First-principles data

With rev-vdW-DF2, we obtain for InSeCl7 (space group P1) (pressure: 4 GPa) a V/N of 23.5 Å³ per atom.
With r²SCAN, we obtain for Sr12Ag5In (space group Immm) a V/N of 38.1 Å³ per atom.
With PET-MAD-S 1.6 (machine-learned potential), we obtain for silver aluminum telluride (space group Pmn21) a V/N of 31.1 Å³ per atom. Measurements on AgAlTe2 (I-42d) find a volume of 29.31 Å³/atom (diffraction).
With r²SCAN, we obtain for ThZr3O8 (space group P-42m) a V/N of 12.3 Å³ per atom.
Calculations on molybdenum ditelluride (space group P63/mmc) with HSE06+D3 yield a V/N of 23.6 Å³ per atom. Experimentally, it has a volume of 24.96 Å³/atom (diffraction).
With r2SCAN+D3(BJ), we obtain for RuIr2CuAl4 (space group P4mm) a V/N of 13.0 Å³ per atom.
Calculations on YZr2Rh2Pt (space group I4/mmm) with HSE yield a V/N of 19.0 Å³ per atom.
With GGA-PBEsol, we obtain for FeAlSi2 (space group Cmcm) a V/N of 12.8 Å³ per atom.